Simulation summary

Formula; Symmetry; Case; Functional; Remark; Result; experimental value
ordered ZrPtSn0.25Ge0.25Si0.5; No. 6; uniaxial [001] strain of +1.2%; evGW@r2SCAN; -; computed smallest direct gap 1.553 eV; -
Sn2Hg2ZnS5; No. 160; -; HISS+SOC; -; "computed smallest direct gap 1.060 eV; hole mass (harmonic mean over directions) 0.331 m_e"; -
Sb2SSeTe; No. 11; +1% (010) biaxial strain; HSEsol; -; computed smallest direct gap 0.679 eV; -
BeS; P42/mnm; +3% biaxial strain in the (001) plane; LDA; -; computed smallest direct gap 3.905 eV; -
B2 magnesium monoxide; -; -; DD-r2SCANH; -; computed smallest direct gap 6.896 eV; MgO (Fm-3m): band gap = 7.6 eV
ordered CdS0.75Se0.125Te0.125; No. 160; uniaxial ε_[0001] = +2%, ε⊥ = 0; HSE06; -; "computed smallest direct gap 0.453 eV; energy relative to the unstrained cell 3.027 meV/atom; uniaxial stress, positive in tension 1.787 GPa"; -
WO3; Pbcn; +2.4% uniaxial strain along [001]; r2SCAN; -; computed smallest direct gap 2.044 eV; unstrained WO3 (P21/c): smallest direct gap = 3.5 eV (direct optical gap, photoelectrochemical)
CdInGaSe2Te2; C2; -; r2SCAN+SOC; -; computed smallest direct gap 1.254 eV; -
C2H2N6O4; No. 14; at a pressure of 4.5 GPa; r2SCAN+D3(BJ); -; computed smallest direct gap 3.240 eV; -
C6H10N22O4; P-1; -; HSE12s; -; computed smallest direct gap 4.073 eV; -
calcium metaplumbate; No. 12; -; DSH; -; computed smallest direct gap 3.493 eV; -
SrTi3O7; No. 11; -; GLLB-SC; -; computed smallest direct gap 4.637 eV; -
KAgTe; P63/mmc; -; r2SCANh; -; computed smallest direct gap 1.369 eV; -
Al4PAsSb2; R3m; -; optB88-vdW; -; computed smallest direct gap 0.529 eV; -
ordered In0.25Ga0.25Al0.5N; No. 111; -; LDA; -; computed smallest direct gap 1.944 eV; -
ordered Mg0.25Zn0.75Te; No. 115; -; r2SCAN+D4; -; computed smallest direct gap 1.913 eV; Mg0.25Zn0.75Te (alloy, F-43m): band gap = 2.4 eV (UV-vis-NIR transmittance)
magnesium disulfate; No. 2; -; DD-r2SCANH; -; computed smallest direct gap 10.78 eV; -
Cd2GeSe4; Aem2; -; MS1; doubtful: the gap is so narrow that the bands may be crossed or inverted; computed smallest direct gap 0.184 eV; -
TlCu2InCl6; No. 148; uniaxial [11-20] strain of -0.75%; GW (G₀W₀@r2SCAN); -; computed smallest direct gap 2.751 eV; -
ordered In0.25Al0.75As0.75Sb0.25(010) slab; No. 8; 6.3-Å-thick slab; HSE06; -; computed smallest direct gap 0.947 eV; -
Fe2Al3Ga; C2; +1% biaxial strain in the (001) plane; PBEsol; -; computed smallest direct gap 0.624 eV; -
AgZnAlS3; No. 8; cell parameters taken from AgZnGaS3; PBEsol; -; computed smallest direct gap 1.319 eV; -
Nb4Rh4Ga2BiSb; I-4; -; LDA; -; computed smallest direct gap 0.322 eV; -
OsSi4P4; P1; -; HSE06; -; computed smallest direct gap 2.596 eV; -
CuGaSeTe; No. 24; +0.8% (100) biaxial strain; HSE06; -; "computed smallest direct gap 1.167 eV; energy relative to the unstrained cell 0.621 meV/atom; mean in-plane stress, positive in tension 0.595 GPa"; CuGaSeTe (I-42d): band gap = 1.4 eV (film, optical transmittance and reflectance)
ordered AlP0.75As0.25; No. 160; -1% (0001) biaxial strain; HSE06; -; computed smallest direct gap 2.995 eV; -
K2ScTlBr6; R3; on the lattice of K2ScTlCl6; PBEsol; -; computed smallest direct gap 2.871 eV; -
wurtz-stannite CZGeSe; -; -; HSE06; -; "computed smallest direct gap 0.976 eV; median energy of the optical transitions 5.117 eV"; Cu2ZnGeSe4 (I-4): band gap = 1.38 eV (powder, diffuse reflectance)
TlCdFBr2; P21/m; +1% biaxial strain in the (001) plane, other dimensions held; Hartree-Fock; -; computed smallest direct gap 10.30 eV; -
BaS2; Immm; -; B3PW91; -; computed smallest direct gap 2.894 eV; -
Ge2Sb4SeTe7; Pm; -; evGW@r2SCAN; doubtful; computed smallest direct gap 0.417 eV; -
ScAlN2; P-3m1; -; GW (G₀W₀@HSE06); -; computed smallest direct gap 2.727 eV; -